Q: What does DFT (r2SCAN) give for Mo1 Na1 Np1 O6 (space group P-31c)?
A: The energy above hull is 151 meV/atom, the cohesive energy is 5.61 eV/atom, the states at Fermi level is 0.08 per eV per atom, the unenhanced Sommerfeld coefficient is 1.62 mJ/(mol K²), the density is 5.96 g/cm³ and the formation energy with spin-orbit coupling is -2.513 eV/atom.

Task: estimate the r2SCAN+rVV10 result for melt-quenched amorphous Zn0.65Ga0.35O1.18 (remark: a learned potential made the glass).
Answer: vibrational entropy at 300 K 2.66 k_B per atom and zero-point energy 62.8 meV/atom

Q: What does DFT (r2SCAN) give for FeCu5Ga2 (space group P4/mmm)?
A: The energy above hull is 66 meV/atom, the cohesive energy is 3.77 eV/atom, the states at Fermi level is 0.37 per eV per atom, the unenhanced Sommerfeld coefficient is 6.96 mJ/(mol K²) and the density is 8.71 g/cm³.

Q: What does DFT (r2SCAN) give for Ag1 Al6 Pd5 (space group P2/m)?
A: The energy above hull is 49 meV/atom, the cohesive energy is 4.49 eV/atom, the states at Fermi level is 0.27 per eV per atom, the unenhanced Sommerfeld coefficient is 7.7 mJ/(mol K²) and the density is 7.66 g/cm³.

Task: estimate the DFT (r2SCAN) result for Ba3 Bi4 O12 (space group Im-3m).
Answer: energy above hull 21 meV/atom, cohesive energy 4.34 eV/atom, states at Fermi level 0.08 per eV per atom, unenhanced Sommerfeld coefficient 3.6 mJ/(mol K²), density 7.63 g/cm³ and formation energy with spin-orbit coupling -1.637 eV/atom

Q: What does DFT (r2SCAN) give for RuAl7 (space group Cmmm)?
A: The lowest optical phonon at the zone centre (negative if imaginary) is 130.1 cm⁻¹, the mean linear thermal expansion coefficient at 300 K is 13.99 10⁻⁶/K, the mean Grüneisen parameter at 300 K is 2.069, the heat capacity at constant pressure at 300 K is 184.80 J/(mol K) and the entropy at 298.15 K is 203.76 J/(mol K).

Q: What does PET-MAD, harmonic, on a structure that the potential relaxed and DFT didn't give for NiCu4P2 (space group Cmcm)?
A: The ratio of the lowest phonon gap's upper edge to its lower (1 if there is no gap) by a learned potential is 1.05, the zero-point energy by a learned potential is 35.0 meV per atom and the vibrational entropy at 298 K by a learned potential is 220.5 J/(mol K).

Q: What does r2SCAN, harmonic give for C14 Laves phase KAu2 (space group P63/mmc)?
A: The vibrational entropy at 298 K by r2SCAN is 142.8 J/(mol K), the highest phonon at Γ without the LO shift by r2SCAN is 158 cm⁻¹, the most imaginary phonon (negative, or 0 if there is none) by r2SCAN is 0 cm⁻¹, the lowest optical phonon at Γ (negative if imaginary) by r2SCAN is 33 cm⁻¹, the mean phonon frequency by r2SCAN is 94 cm⁻¹ and the zero-point energy by r2SCAN is 17.5 meV per atom.

Task: estimate the DFT (r2SCAN) result for B20 FeGe (space group P213).
Answer: vibrational entropy (50 K) 4.2 J/(mol K), vibrational entropy (100 K) 18.2 J/(mol K), vibrational entropy (200 K) 43.8 J/(mol K), vibrational entropy (298 K) 61.8 J/(mol K), vibrational entropy (600 K) 95.4 J/(mol K) and vibrational entropy (1000 K) 120.6 J/(mol K)
When it is measured, the standard entropy is 65.7 J/(mol K) (cubic B20, single crystal, 298 K, integration of measured specific heat).

Q: What does DFT (r2SCAN) give for Fe8 V1 Zr3 (space group R3m)?
A: The energy above hull is 45 meV/atom, the cohesive energy is 5.06 eV/atom, the states at Fermi level is 0.82 per eV per atom, the unenhanced Sommerfeld coefficient is 23.0 mJ/(mol K²) and the density is 7.42 g/cm³.

Q: What does PBEsol+DMFT give for Ni1 Ta3 W2 (space group P4/mmm)?
A: The electronic heat capacity coefficient γ is 12.900 mJ/(mol K²).

Task: estimate the DFT (r2SCAN) result for a-Ni0.82Co0.12P0.06 (remark: a learned potential made the glass; some cells are partly ordered).
Answer: vibrational entropy at 300 K 3.64 k_B per atom and zero-point energy 36.7 meV/atom

Q: What does DFT (r2SCAN) give for B6 Co1 Mg2 (space group Pbam)?
A: The energy above hull is 0.0 meV/atom, the cohesive energy is 5.27 eV/atom, the states at Fermi level is 0.18 per eV per atom, the unenhanced Sommerfeld coefficient is 3.69 mJ/(mol K²) and the density is 3.66 g/cm³.

Q: What does DFT (r2SCAN) give for Ba1 Sn5 (space group P6/mmm)?
A: The energy above hull is 69 meV/atom, the cohesive energy is 3.34 eV/atom, the states at Fermi level is 0.48 per eV per atom, the unenhanced Sommerfeld coefficient is 6.84 mJ/(mol K²), the density is 6.66 g/cm³ and the formation energy with spin-orbit coupling is -0.279 eV/atom.
In the lab, Ba1 Sn5 (P6/mmm) shows a Sommerfeld coefficient of 10.8 mJ/(mol K²) (roughly, down to 0.4 K, by relaxation calorimetry, on a single crystal).

Task: estimate the PBEsol+DMFT result for Al2 Co1 Ir2 Ni1 Zr2 (space group P-4m2).
Answer: electronic heat capacity coefficient γ 23.808 mJ/(mol K²)

Task: estimate the DFT (r2SCAN) result for Au4 Cu1 Ti1 (space group Pmmm).
Answer: energy above hull 57 meV/atom, cohesive energy 3.92 eV/atom, states at Fermi level 0.51 per eV per atom, unenhanced Sommerfeld coefficient 7.14 mJ/(mol K²), density 15.21 g/cm³ and formation energy with spin-orbit coupling -0.228 eV/atom